Calculations on monoclinic P₂Te₂O₇ [C2/m] with BEEF-vdW yield a computed lowest direct bandgap of 1.811 eV.
With r2SCAN+rVV10, we obtain for KHgPdCl6 [C2] a mh* (9° from c) of 22 mₑ.
Calculations on holes in the valence band of triclinic TlC₃H₂Se [P1̄] with r2SCAN + SOC yield a Seebeck coefficient (1e+18 cm⁻³ doping, 600 K) of 668 μV/K, a Seebeck coefficient (1e+19 cm⁻³ doping, 600 K) of 470 μV/K, a Seebeck coefficient (1e+20 cm⁻³ doping, 600 K) of 275 μV/K and a Seebeck coefficient (1e+21 cm⁻³ doping, 600 K) of 95 μV/K.
Calculations on the (1 1 0) face of monoclinic Sr₄Mg₃Zn₂ [C2/m] (12.8-Å-thick slab) with DFT (r2SCAN) yield a vacuum work function of 2.54 eV.
With r2SCAN+rVV10, we obtain for C16H20MnN10O4S2 [P-1] a S NQCC (absolute value) of 35.6 MHz and a S NQR frequency ν_NQR (highest line) of 17.8 MHz.
With r2SCAN+rVV10, we obtain for cubic LaPd₃(111) grown on trigonal Ti₃O(0001) a work of separation of 3.71 J/m^2, a closest atomic contact across the interface of 2.70 angstrom and a contact potential difference Φ(film) − Φ(substrate) of -1.00 eV.
With hybrid DFT (HSE06), we obtain for orthorhombic RuGa₂ [Fddd] an ion-clamped dielectric constant of 22.6, an index of refraction (n) of 4.76, a birefringence magnitude of 0.791, a reflectance R (hν < Eg) of 0.426 and an αe of 8.80 Å³ per formula unit.
With HSE06 + SOC, we obtain for orthorhombic SrAu₂P₄ [Fddd] a conductivity-to-relaxation-time ratio (undoped, c direction, 300 K) of 0.00017 ×10¹⁸ per Ω m s, a conductivity-to-relaxation-time ratio (undoped, c direction, 600 K) of 0.026 ×10¹⁸ per Ω m s and a conductivity-to-relaxation-time ratio (undoped, c direction, 900 K) of 0.16 ×10¹⁸ per Ω m s.
With hybrid DFT (HSE06), we obtain for trigonal FeAlTeO₆ [P3̄1c] a magnitude of the largest Fe magnetic moment within atomic spheres of 4.15 μ_B.
Calculations on triclinic MgZnSi₂SbP₃ [P1] with DFT (PBEsol) (remark: doubtful) yield a static εr of 13.8.
With r2SCAN+U shifted to the HSE06 gap, we obtain for rhombohedral CsLi₂CeBr₆ [R3̄] a n(E ⊥ c) at 589 nm of 1.61 and a refractive index for 589 nm light polarised parallel to the c-axis of 1.59.
Calculations on rhombohedral Ti₂PtNiGe₂ [R3m] (uniaxial strain ε = +2% along [0001]) with DFT (PBEsol) (remark: doubtful) yield a static εr of 27.0.
Calculations on trigonal InAlW₂O₈ [P3̄m1] with r2SCAN+U yield a C11 of 140 GPa, a C12 of 62.8 GPa, a C13 of 18.8 GPa, a C33 of 36.2 GPa, a C44 of 21.9 GPa and a C14 of -1.7 GPa.
Calculations on rhombohedral Cu₃Mg₂SbO₆ [R3̄c] with DFT (r2SCAN) yield a heat of formation of -1.70 eV per atom.
With r2SCAN+rVV10, we obtain for tetragonal AgAlS₂(110) grown on cubic ZnS(110) a work of separation of 0.50 J/m^2, a minimum atom–atom separation across the interface of 2.35 angstrom and an interfacial dipole shift of 0.33 eV.
With r2SCAN+SOC, we obtain for the (1 0 1) face of tetragonal Mg₄Pd₅Au [P4/mmm] (12.6-Å-thick slab) a N(E) within ~0.2 eV of EF of 0.302 states/eV per atom.
Calculations on neutral antisite Mo on the Ta sublattice (site 1 of 2) in orthorhombic Ta₃Mo₅ [Cmmm] (32 atoms/cell) with vdW-DF2 yield a N(E) within ~0.4 eV of EF of 0.570 states/eV per atom.
In the lab, Sr4V2O4(Se2O5)(SeO3)4 (Fdd2) shows a band gap of 2.66 eV (powder, UV-vis diffuse reflectance). With r2SCAN0, we obtain for orthorhombic Sr₄V₂O₄(Se₂O₅)(SeO₃)₄ [Fdd2] (at the r2SCAN geometry) a computed VBM–CBM gap of 5.10 eV.
Calculations on monoclinic Na₂Li₂ZnTeO₆ [C2] with DFT (r2SCAN) yield an EFG Vzz (Zn) of -3.55 ×10²¹ V/m², a η of the EFG at Zn of 0.86, a Zn NQCC (absolute value) of 10.5 MHz, a Zn NQR frequency ν_NQR (highest line) of 2.83 MHz, an EFG Vzz (Te) of -1.15 ×10²¹ V/m² and a η of the EFG at Te of 0.67.
Calculations on tolbachite (CuCl₂) (calculated at 300 K) with r2SCAN+rVV10 yield a cubic anharmonic force as a percentage of the harmonic force at classical thermal displacements of 21, a percentage share of four-phonon interactions in the scattering of heat-conducting phonons of 24 and a percent of lattice heat conduction due to interband phonon tunneling of 2.
Calculations on CrTeS [P3m1] with r2SCAN+rVV10 yield a CIELAB lightness L* of 70, a CIELAB a* of 0.00, a CIELAB b* of 3 and a chroma C* of 3.
With a learned potential, we obtain for amorphous silicon tantalum oxynitride (Ta/(Si+Ta) = 0.45, N/(N+O) = 0.08) a density of 4.461 g/cm^3, a number density of 64.481 atoms/nm³ and an average coordination number of the cations of 4.522.
With DFT (r2SCAN), we obtain for tetragonal Ba₂AgZn₄Ga₃ [P4̄m2] a heat of formation of -0.33 eV per atom.
Calculations on monoclinic MgPbSn₄Se₅S [Pm] with DFT (PBEsol) yield a Debye characteristic temperature from elastic data of 223.4 K.
Calculations on hexagonal La₂Cu₂SnGe [P6̄m2] with DFT (r2SCAN) yield a CIELAB lightness L* of 71, a CIELAB a* of 3, a CIELAB b* of 3 and a chroma C* of 4.
With r2SCANh, we obtain for monoclinic NaAgZr₂N₂S₂ [Pm] a mean atomic volume of 17.0 A^3/atom.
With DFT (r2SCAN), we obtain for orthorhombic Sr₂Ir₃Sb₄ [Fmmm] an interband ε2 averaged over 800–2500 nm of 14.
With r2SCAN+rVV10, we obtain for triclinic C₆H₁₂N₆O₁₀Zn [P1̄] an average self-force constant of Zn of 144 N/m, an average self-force constant of C of 826 N/m, an average self-force constant of O of 450 N/m, an average self-force constant of N of 705 N/m and an average self-force constant of H of 257 N/m.
With r2SCAN+rVV10, we obtain for triclinic Ni₂P₂Se₃S₃ [P1] (calculated at 600 K) a frequency below which phonons contribute 50% of κL of 41 cm^-1 and a frequency below which phonons contribute 90% of κL of 83 cm^-1.
With BEEF-vdW, we obtain for an O dopant on a N site (next to 1 Ti and 5 Zr) in tetragonal ordered Zr₀.₇₅Ti₀.₂₅N [I4/mmm] (substitution level 1/16) a N(E) within ~0.4 eV of EF of 0.426 states/eV per atom.
Calculations on tetragonal ScPdCuGe₂ [I4̄m2] with DFT (r2SCAN) yield a unit-cell edge length a of 3.936 angstrom, a unit cell dimension c of 10.60 angstrom, a density of 7.287 g/cm^3, a mean nearest-neighbour distance of 2.533 angstrom, a shortest Ge nearest-neighbour distance of 2.367 angstrom and a longest center-to-vertex distance in the Ge coordination polyhedron of 2.454 angstrom.
With DFT (r2SCAN), we obtain for Sc3In2YN6 [P-3m1] a lowest q = 0 optical phonon frequency ν_opt (minus sign if imaginary) of 77.43 cm^-1, an average κL at 300 K of 10.22 W/mK, a 300 K lattice thermal conductivity (LTC) transverse to the c axis of 11.61 W/mK and a κl,avg (300 K, no isotope scattering) of 10.23 W/mK.